1. Hf$_2$TiN (Cmmm): HSE12s (remark: without LO-TO splitting) highest phonon wavenumber at q = 0 (without LO–TO splitting) 688 cm-1
2. Cs$_2$O$_2$ (Immm): r2SCAN+rVV10 (remark: without LO-TO splitting) highest phonon wavenumber at q = 0 (without LO–TO splitting) 828 cm-1; vs lab value: highest zone-centre phonon 742 cm⁻¹ (by Raman scattering)
3. PtCr$_2$O$_6$ (Pnnm): r2SCAN+U (remark: without LO-TO splitting) highest phonon wavenumber at q = 0 (without LO–TO splitting) 670 cm-1
4. MgCrCl$_6$ (R$\bar{3}$): DFT-PBEsol (remark: without LO-TO splitting) highest phonon wavenumber at q = 0 (without LO–TO splitting) 321 cm-1
5. NbRhSi (F$\bar{4}$3m): DFT (LDA) (remark: without LO-TO splitting) highest phonon wavenumber at q = 0 (without LO–TO splitting) 298 cm-1
6. WO3 (P-421m): DFT-r2SCAN (remark: has imaginary modes; without LO-TO splitting) highest phonon wavenumber at q = 0 (without LO–TO splitting) 1058 cm-1
7. Ta$_2$Se$_3$ (P2$_1$/m): DFT-HSE06 (remark: without LO-TO splitting) highest phonon wavenumber at q = 0 (without LO–TO splitting) 290 cm-1
8. Na$_2$InGaTe$_4$ (I$\bar{4}$2m): DFT-r2SCAN (remark: without LO-TO splitting) highest phonon wavenumber at q = 0 (without LO–TO splitting) 217 cm-1
9. Cu$_2$InGaSe$_2$Te$_2$ (C2), -3% (001) biaxial strain: PET-OMAD-S (machine-learned potential) (remark: without LO-TO splitting) highest phonon wavenumber at q = 0 (without LO–TO splitting) 230 cm-1